Computed values

Ca3Li2N6 (131) surface (Pmma, #51), half a layer of Li termination above 2 Ca by DFT (r2SCAN) => work function φ 2.33 eV
ScCo6Ga6 (Immm) by DFT (r2SCAN) => total magnetic moment per atom 0.00 Bohr magnetons per atom
SnLu4C2Sb (P-6m2, #187) by BEEF-vdW => average volume per atom 20.8 Å³ per atom
CaGa4S7 (Pmn21) by DFT (r2SCAN) => principal EFG component Vzz at the Ca site -1.95 ×10²¹ V/m², EFG asymmetry (Ca) 0.66, Ca quadrupolar coupling magnitude 1.93 MHz, highest Ca NQR frequency 0.394 MHz
AgMgGaSe3 (Cm) by DFT (r2SCAN) => refractive index for light polarized at θ = 42° from z and φ = 0° from x 2.481, refractive index for light polarized at θ = 48° from z and φ = 180° from x 2.510, n (E ∥ b) 2.542
PdCa3Si3 (Cmcm, #63) by DFT (r2SCAN) => imaginary part of the interband dielectric function at 0.5 eV 5.2, imaginary part of the interband dielectric function at 0.75 eV 14, imaginary part of the interband dielectric function at 1 eV 26, imaginary part of the interband dielectric function at 1.25 eV 24, imaginary part of the interband dielectric function at 1.5 eV 26, imaginary part of the interband dielectric function at 2 eV 15
Ba3CaGa3 (P63/mmc) by DFT (r2SCAN) => imaginary part of the interband dielectric function at 3 eV 13, imaginary part of the interband dielectric function at 5 eV 3.1
In2ZnTeSe3 (P1, #1) by DFT (r2SCAN) => refractive index for light polarized at θ = 87° from z and φ = 135° from x 2.690, refractive index for light polarized at θ = 29° from z and φ = 40° from x 2.696, refractive index for light polarized at θ = 61° from z and φ = −134° from x 2.770
Y3MgNi (P21/m) by DFT (r2SCAN) => total magnetic moment per atom 0.00 Bohr magnetons per atom
AgCu3F9 (P21/m) by DFT (r2SCAN) (remark: metallic, and in good metals electrons carry most of the heat) => ratio of bulk to shear moduli (K/G) 2.07, longitudinal sound velocity 4.86 km/s, speed of sound (transverse waves) 2.64 km/s, vm 2.94 km/s, TD 383 K, minimal lattice thermal conductivity (k_min) 1.1 W m-1 K-1
AlIn5Sr (P4/mmm, #123) by DFT (r2SCAN) => bare Drude plasma energy 6.33 eV, smallest principal value of unscreened ħω_p 6.12 eV, lowest plasmon energy 11.30 eV, plasmonic quality factor −ε1/ε2 at 633 nm 1.2, solar absorptivity of the opaque material 21 %, T_vis of a 10 nm film 23 %
Ti (0001)/WC (10-10) interface, lattice match 4 by r²SCAN+rVV10 => work of separation W_sep 6.44 J m⁻², shortest nearest-neighbor distance across the interface 1.94 Å, V_CPD -0.709 eV
ZrY2S5 (Pnma, #62) by DFT (r2SCAN) => Bader volume averaged over Y sites 14.3 Å³, Bader volume averaged over Zr sites 12.3 Å³, Bader volume averaged over S sites 24.5 Å³
NpNa2SbSe4 (P2/m, #10) by r²SCAN+rVV10 => average volume per atom 26.1 Å³ per atom
Au6NiPd (I4/mmm, #139), (001) in-plane biaxial strain of +1% by EAM (force field) => average volume per atom 16.1 Å³ per atom
Al2Ca3P4 (C2/c, #15), C-for-P substitution, 8f (0.16, 0.09, 0.94) by r²SCAN with HSE06 band edges => charge-state transition level (0/1−) referenced to the VBM 0.33 eV, charge-state transition level (0/1−) under the CBM 1.60 eV
C11H10O4 (P-1) by r²SCAN+rVV10 => average electron effective mass 14.00 m₀
Zn5Cu6Hf (Cmmm, #65) by DFT (r2SCAN) => reflectance at 450 nm 62 %, reflectance at 550 nm 64 %, reflectance at 633 nm 64 %, reflectance at 650 nm 64 %
alpha-Zn3P2O8, at T = 600 K by DFT (r2SCAN) => ω at 50% κph accumulation 48 1/cm, ω at 90% κph accumulation 175 1/cm
CuNi3Sc2Si4 (P-4m2, #115) by DFT (r2SCAN) => position of the reflectivity dip 650 nm, dip reflectivity R_dip 42 %
CdSb2 (Pna21) by r²SCAN+rVV10 => average electron effective mass 0.17 m₀
Ni7CoSi8 (P-1, #2) by DFT (r2SCAN) => bulk modulus K 185 GPa
melt-quenched amorphous Ti15.7Hf9Ta7.4O67.9 by r²SCAN+rVV10 (remark: a learned potential made the glass; this method failed its lab check; its conductivities tend to be low) => κAF(600 K) 1.04 W m-1 K-1
Al2AuPt2Ru (P-4m2, #115) by DFT (PBEsol) => direction-averaged Drude plasma frequency 3.278 eV, in-plane Drude plasma frequency 3.735 eV, ħω_p,c 2.084 eV, directionally averaged resistivity–mean free path product 18.76 10⁻¹⁶ Ω m², (ρλ)_ab 14.62 10⁻¹⁶ Ω m², ρ0λ along c 43.28 10⁻¹⁶ Ω m²
InZnTiHf (P4mm, #99), (001) in-plane biaxial strain of -1.2% by hybrid DFT (HSE06) (remark: without LO-TO splitting) => top zone-centre optical mode 217 1/cm
RbNaN2H4 (Pnma, #62) by r²SCAN+rVV10 => Rb-projected mean phonon frequency 72 1/cm, Na-projected mean phonon frequency 199 1/cm, N-projected mean phonon frequency 377 1/cm, H-projected mean phonon frequency 1552 1/cm
GaCr4 (I4/m, #87) by DFT (r2SCAN) => logarithmic derivative of the magnetic moment with respect to volume 1.63, modulus of hydrostatic compression 106 GPa
MoSeS (P-6m2, #187), Se on the S site, at the defect's most favorable μ limit by r²SCAN+rVV10 with HSE06 band edges => formation energy ΔEf with the Fermi level at the center of the bandgap -0.07 eV
RuCa2O4 (Cmce, #64) by DFT (PBEsol) => near-Fermi-level density of states (DOS, window half-width ≈ 0.4 eV) 0.413 states/eV per atom, degree of spin polarisation around EF -11.81 %, maximum local spin moment 0.816 μ_B; vs lab value: RuCa2O4 (S-Pbca (insulating)): ordered moment = 1.3 μB (for Ru, neutron powder diffraction)
CdAg2GeTe2Se2 (C2, #5), F-for-Se substitution, at the defect's most favorable μ limit by r²SCAN+rVV10 with HSE06 band edges => formation energy ΔEf with the Fermi level at the center of the bandgap 1.21 eV
PdAl2Cl8 (P21/c) by r²SCAN+rVV10 => hole mass along the b-axis 5.1 m₀, hole mass 28° off the a-axis 17 m₀
TiLaN2 (P4/mmm, #123), constrained to the LaMoN2 lattice by vdW-DF-C09 => near-Fermi-level density of states (DOS, window half-width ≈ 0.2 eV) 0.502 states/eV per atom, average electron speed at the Fermi level 2.756 10⁵ m/s